Calculated properties

hexagonal VB<sub>2</sub>
functional: PBEsol
incompressibility: 300 GPa
observed: bulk modulus 322 GPa

Al1 N3 Sc1 Y1 in P3m1, (0001) biaxial strain, ε = -2%
functional: PBEsol
V/N: 10.9 Å^3/atom

montroydite (HgO) in Pnma
functional: r2SCAN+rVV10
E<sub>f</sub>: -0.45 eV per atom
observed: formation enthalpy -21.62 kcal/mol (yellow form)

B2 C2 Pr1 in P4/mbm
functional: r2SCAN+rVV10
V/N: 11.2 Å^3/atom
observed: volume 11.07 Å³/atom (diffraction)